Compound & Space group & System & Method & Calculated band gap [eV] & experimental value \\
\hline
Ra$_2$TiSnO$_6$ & P6$_3$mc, hexagonal & - & hybrid DFT (HSE06) & 4.48 & - \\
HfNH & F-43m & - & r2SCANh & 3.03 & - \\
MgBe$_4$TeSe$_4$ & P2$_1$, monoclinic & - & HSEsol & 3.71 & - \\
Pb2BeF6 & P-3m1 & - & hybrid DFT (HSE06) & 6.37 & - \\
witherite (BaCO3) & Pnma & - & PBE0 & 7.07 & - \\
KSrBi & Pnma & - & r2SCAN+rVV10 & 1.24 & - \\
GaAs & P6$_3$mc, hexagonal & keeping the InAs lattice & hybrid DFT (HSE06) & 0.00 & GaAs (phase not stated): band gap 1.42 eV (approximate, undoped) \\
wurtzite GeC & P63mc & -1% biaxial strain in the (0001) plane & AM05 & 2.36 & - \\
NaCuIn$_2$S$_4$ & I$\bar{4}$2m, tetragonal & - & DFT (r2SCAN) & 0.73 & - \\
LiNbN$_2$ & P6$_3$/mmc, hexagonal & - & hybrid DFT (HSE06) & 1.44 & - \\
Mo$_2$SSe$_3$ & P$\bar{6}$m2, hexagonal & (0001) plane strained biaxially by -1.5%, remaining dimensions unchanged & PBE+D3(BJ) & 0.40 & - \\
B$_2$NP & P3m1, trigonal & uniaxial [1$\bar{1}$00] strain of +2.4%, laterally clamped & HSE06@PBE & 1.16 & - \\
BaHgSnS$_4$ & Ama2, orthorhombic & - & DD-RSH-CAM with spin-orbit coupling & 3.51 & band gap 2.77 eV (powder) \\
zinc-blende ZnS & - & P = 9 GPa & B3LYP & 4.09 & ZnS (sphalerite, F-43m) at ambient pressure: band gap 3.54 eV (298 K) \\
In3AsTe3 & Amm2 & - & hybrid DFT (HSE06) & 0.20 & - \\
L12 ScAl$_3$ & - & (001) in-plane biaxial strain of +1.5% & DFT (r2SCAN) & 0.00 & - \\
CuPt-ordered In2SbAs & R3m & - & r2SCAN+rVV10 & 0.00 & InAs0.50Sb0.50 (alloy, zinc blende, F-43m): band gap 0.11 eV (film, 5 K, magneto-infrared transmission) \\
Pb$_2$CdTe$_3$ & P$\bar{3}$m1, trigonal & - & HSEsol & 0.47 & - \\
PbSn$_2$As$_3$ & C2/m, monoclinic & - & hybrid DFT (HSE06) & 0.00 & - \\
AlTeBr & Pnma, orthorhombic & - & r2SCAN+D4 & 3.28 & - \\
VCl4 & P-43m & - & r2SCAN+rVV10 & 0.24 & - \\
Ag$_2$B$_4$O$_7$ & P$\bar{6}$, hexagonal & - & r2SCAN+rVV10 & 2.88 & - \\
cubic BN & - & (001) plane strained biaxially by +2%, remaining dimensions unchanged & GW (G₀W₀@PBE) & 5.64 & unstrained BN (cubic, F-43m): band gap 6.4 eV \\
BeHI & Cmc21 & - & G0W0 with spin-orbit coupling & 5.98 & - \\